[isotropic Eliashberg theory in PBEsol] PtCaP in I41md, no. 109: superconducting temperature by isotropic Eliashberg theory = 0.5 K
[isotropic Eliashberg theory in PBEsol] Be2Pt2Th in I4/mmm, no. 139: superconducting temperature by isotropic Eliashberg theory = 0.4 K
[isotropic Eliashberg theory in PBEsol] cuprostibite (Cu2Sb): superconducting temperature by isotropic Eliashberg theory = 0.0 K [expt.: superconducting temperature 0.085 K (roughly)]
[isotropic Eliashberg theory in PBEsol] Bi2Zr in I4/mcm, no. 140: superconducting temperature by isotropic Eliashberg theory = 0.0 K
[isotropic Eliashberg theory in r²SCAN] CuNaH3 in I4/mcm, no. 140: superconducting temperature by isotropic Eliashberg theory = 5.0 K
[isotropic Eliashberg theory in PBEsol] Tc3Re in P63/mmc, no. 194: superconducting temperature by isotropic Eliashberg theory = 8.6 K
[isotropic Eliashberg theory in PBEsol] OsRuLu4 in P4/mmm, no. 123: superconducting temperature by isotropic Eliashberg theory = 0.0 K
[isotropic Eliashberg theory in PBEsol] MoP in I41md, no. 109: superconducting temperature by isotropic Eliashberg theory = 2.6 K